Simulation summary

PET-OMAD, Reuss's bound at 300 K, on a structure that the potential relaxed and DFT didn't run on CaHgCd in P-62m finished: KR (300 K, MLIP) = 31.4 GPa
hybrid DFT (HSE06) run on MnZrO3 in R3c finished: calculated direct gap Eg^dir = 4.55 eV
DFT (PBE) run on PtSn4 in Ccce finished: density ρ = 8.98 g/cm³, decomposition energy (negative if stable) = -8 meV/atom, energy of cohesion = 3.92 eV per atom, Fermi-level density of states = 0.31 per eV per atom
DFT (PBEsol) run on LiTlGe in F-43m (remark: without LO-TO splitting) finished: ω_max(Γ) = 221 1/cm
EAM (force field) run on AgAl5 in P2/m (remark: without LO-TO splitting) finished: ω_max(Γ) = 284 1/cm
PBEsol+U run on InI3O9 in P63 finished: calculated direct band gap = 3.031 eV
PET-OMAD-S (machine-learned potential) run on SnIn2 in Fm-3m finished: formation energy from the elements = 0.06 eV per atom
DFT (PBE) run on rock-salt ScS in Fm-3m, +0.75% uniaxial strain parallel to [110] finished: average volume per atom = 17.8 Å^3/atom [observed: unstrained ScS (Fm-3m): volume 17.23 Å³/atom (diffraction)]
PET-MAD-S 1.6 (machine-learned potential) run on body-centered cubic Li finished: compression modulus = 12 GPa [observed: bulk modulus 12 GPa (298 K)]
DFT (r2SCAN) run on Ca3TlAs3 in Pnma finished: average volume per atom = 26.3 Å^3/atom
DFT (PBE) run on AlTaO4 in Cmc21, (001) in-plane biaxial strain of +2.25% (remark: doubtful) finished: directional harmonic mean hole mass ⟨1/mh*⟩⁻¹ = 1.119 m_0
DFT (r2SCAN) run on Sc3As2S in Immm finished: average volume per atom = 19.6 Å^3/atom
DFT (r2SCAN) run on PtBe2 in Cmcm finished: density ρ = 11.17 g/cm³, decomposition energy (negative if stable) = 70 meV/atom, energy of cohesion = 5.01 eV per atom, Fermi-level density of states = 0.24 per eV per atom
DFT (r2SCAN) run on La2Pd9Ga8 in R-3m finished: density ρ = 9.20 g/cm³, energy of cohesion = 4.27 eV per atom, Fermi-level density of states = 0.51 per eV per atom
DFT (r2SCAN) run on fcc Ir finished: ΘD (elastic) = 448.5 K [observed: Debye temperature 420 K (cubic)]
hybrid DFT (HSE06) run on Ba3NbCuAs4 in P21/m finished: calculated direct gap Eg^dir = 1.34 eV, density ρ = 5.21 g/cm³, decomposition energy (negative if stable) = 45 meV/atom
DFT (LDA) run on ScCuS2 in P3m1, +1.6% uniaxial strain parallel to [0001] finished: calculated electronic band gap = 0.63 eV [observed: unstrained ScCuS2 (P3m1): band gap 2.05 eV (powder, diffuse reflection spectroscopy)]
DFT (PBEsol) run on ilmenite CdTiO3 finished: average volume per atom = 11.8 Å^3/atom [observed: volume 11.85 Å³/atom (diffraction)]
TPSS run on WMo3 in P-1 (remark: doubtful: it includes the strain energy of another functional's geometry) finished: ΔE relative to the P2/m configuration = -0.347 meV/atom
DFT (r2SCAN) run on Rh2Al2Si in P-3m1 finished: density ρ = 6.47 g/cm³, decomposition energy (negative if stable) = 89 meV/atom, energy of cohesion = 5.39 eV per atom, Fermi-level density of states = 0.36 per eV per atom
r²SCAN, from the elastic constants run on PtGeS in Pmn21 finished: polycrystalline P-wave velocity VP = 5.07 km s⁻¹, polycrystalline transverse sound velocity = 2.80 km s⁻¹, ΘD (elastic) = 352 K
DFT (r2SCAN) run on HgCdO2 in Cm finished: density ρ = 9.05 g/cm³, decomposition energy (negative if stable) = 14 meV/atom, energy of cohesion = 2.64 eV per atom
r²SCAN+rVV10 run on CsRbPb2Br6 in Pm finished: formation energy from the elements = -1.44 eV per atom
hybrid DFT (HSE06) run on BiTaO4 in Cmc21 finished: calculated direct gap Eg^dir = 4.35 eV [observed: BiTaO4 (P-1): band gap 3.06 eV (powder, UV-vis diffuse reflectance)]
DFT (PBE) run on SrIr2B2 in Fddd finished: net magnetization = 0.00 Bohr magnetons per atom
DFT (r2SCAN) run on YIrAl in Pnma finished: density ρ = 8.93 g/cm³, energy of cohesion = 5.96 eV per atom, Fermi-level density of states = 0.55 per eV per atom
hybrid DFT (HSE06) run on RbTaF6 in P63/mmc finished: calculated electronic band gap = 8.72 eV
r²SCAN+SOC run on Ti2MoCN2 in I4mm finished: density of electronic states g(E) within roughly 0.2 eV on either side of the Fermi level = 0.423 states/eV per atom
r²SCAN+rVV10 run on CdAs2O6 in P-31m finished: density ρ = 6.03 g/cm³, decomposition energy (negative if stable) = -79 meV/atom, energy of cohesion = 4.20 eV per atom
PET-OMat-S (machine-learned potential) run on Ti2HfCN2 in I4/mmm finished: compression modulus = 253 GPa
DFT (r2SCAN) run on SrAl2GeO6 in Cmcm, temperature: 300 finished: four-phonon scattering fraction for heat-carrying modes at 300 K from the Boltzmann transport equation with r2SCAN = 3 %, thermal-conductivity-weighted median phonon mean free path at 300 K from r2SCAN BTE calculations = 30.7 nm
DFT (PBEsol) run on 3C-SiC in F-43m, +2.4% [110] uniaxial strain, lateral dimensions fixed finished: mean nearest-neighbor separation = 1.895 Å, minimum distance from Si to its nearest neighbors = 1.895 Å, longest Si bond length in the first coordination shell = 1.915 Å